1. CaYPdAu (Amm2): r2SCAN meta-GGA reflectance at a wavelength of 450 nm 46 %, reflectance at a wavelength of 550 nm 56 %, reflectance at a wavelength of 633 nm 49 %, reflectance at a wavelength of 650 nm 51 %
2. chalcopyrite SnBeAs2: self-consistent phonons (a learned potential corrected by r²SCAN, on DFT's structure as the potential relaxed it when warm) temperature above which the structure is dynamically stable by SCPH with a machine-learning potential corrected to r2SCAN 0.0 K, anharmonicity measure σ^A at 600 K without zero-point motion (SCPH, r2SCAN-corrected potential) 0.25, lowest static phonon frequency among unit-cell-doubling modes at 600 K from SCPH using an r²SCAN-corrected interatomic potential 59 1/cm, lowest static optical phonon frequency at Γ (SCPH, r²SCAN-corrected potential, 600 K) 81 1/cm, lowest optical ω_static(Γ), if polar (SCPH, 600 K, r2SCAN-corrected MLP) 81 1/cm, static frequency of the softest supercell mode at 600 K from SCPH with an r2SCAN-corrected MLIP 42 1/cm
3. triclinic Co(VO)2(PO4)2·4H2O (P-1): r²SCAN+U largest sphere-integrated spin magnetisation 2.62 μB
4. SrCa2I6 (P-6): DFT (PBEsol) V/N 34 A^3/atom
5. Tl2WOF5 (I4mm): HSE06 hybrid DFT theoretical energy gap 2.8 eV
6. LaMg3Co (P21/m): r2SCAN meta-GGA modulus of elasticity in shear 18.6 GPa, modulus of elasticity in tension 48.6 GPa, Poisson's ratio ν 0.30, crystallographic density D_x 4.01 g/cm³, modulus of hydrostatic compression 40.3 GPa, universal anisotropy 1.7
7. Li2UPu3S6 (C2/m): r2SCAN meta-GGA V/N 22 A^3/atom
8. ThOSe (P4/nmm): HSE06 hybrid DFT a-axis length 4.021 angstrom, c-axis lattice parameter 7.042 angstrom; vs experimental value: a = 4.038, c = 7.03 Å (diffraction)
9. tetragonal Pt2FeNb (P4/mmm), on the lattice of NbZnPt2: PET-OMat-S (machine-learned potential) lowest zone-centre optic mode frequency (negative when imaginary) 63.23 1/cm
10. monoclinic Y2CaSe2S2 (P2/m), (10-1) surface, terminated by a half-occupied layer of YS2, with Se beneath, from the bulk band edges: r²SCAN+rVV10 conduction band minimum below the vacuum level 4.4 eV
11. Zr3CoIr2Ga2Al (Amm2): r2SCAN meta-GGA DOS at the Fermi level (SOC included) 0.46 per eV per atom
12. tetragonal Fe5Si3 (P4/mmm), (110) surface: r2SCAN meta-GGA electron work function 4.6 eV